r²SCAN gives strontianite (SrCO3) (Pnma) a formation energy from the elements of -2.46 eV/atom. In experiments on it, the formation enthalpy is -1216 kJ/mol (strontianite, 298.15 K).
r²SCAN linear response, mean field gives rhombohedral CrFeO3 (#148) (transition: Curie) a mean-field Curie temperature from linear-response theory of 642 K.
r²SCAN gives triclinic CoNa3O4 (#2) a maximum local magnetic moment of 1.30 μB.
r²SCAN gives Sc3Mg3NiSi2 (P-62m) a formation energy from the elements of -0.51 eV/atom.
r²SCAN gives tetragonal Co2TbSi2 (#139) (remark: 4f levels left out) a calculated E_gap of 0.00 eV.
PET-OMAD-S (machine-learned potential) gives rhombohedral rubidium chloride (#166) an average volume per atom of 29.4 A^3/atom. In the lab, RbCl (Fm-3m) shows a volume of 35.60 Å³/atom (diffraction).
r²SCAN gives cubic Rh2CoMn (#225) (remark: the magnetic order is undecided) a maximum local magnetic moment of 3.78 μB, a magnetization of 0.14 T, a modulus of the electron spin polarization P(EF) of 71 % and a min(E_non-FM) − EFM of -65 meV per magnetic atom.
r²SCAN+rVV10 gives hexagonal K3Nb3O12B2 (#189) a formation energy from the elements of -2.78 eV/atom.
r²SCAN gives AlB2-type niobium diboride (ε_[0001] = -0.5%, uniaxial) a product of resistivity and electron mean free path in the ab plane of 6.155 10⁻¹⁶ Ω m², an out-of-plane (c-axis) ρλ product of 5.872 10⁻¹⁶ Ω m², a strain energy per atom of 0.271 meV atom⁻¹ and a uniaxial stress σ (positive in tension) of -1.681 GPa.
PET-OMAD-S (machine-learned potential) gives rhombohedral Al2Ru4TaTi (#166) a formation energy from the elements of -0.75 eV/atom.
VASP (PBEsol) predicts that Al-doped 4H-SiC (N_Al = 10^20.05 cm⁻³, T_growth = 2100 °C, anion share = 0.7) has a decimal logarithm of the hole number density per cubic centimetre of 19.48, a thermal ionisation energy of the acceptor of 0.160 eV and a chemical-potential supersaturation of -0.526 eV.
r²SCAN with spin-orbit coupling predicts that orthorhombic Hg3Mg (#44) has a mean spin-splitting energy ⟨ΔE⟩ at EF (r²SCAN) of 45 meV.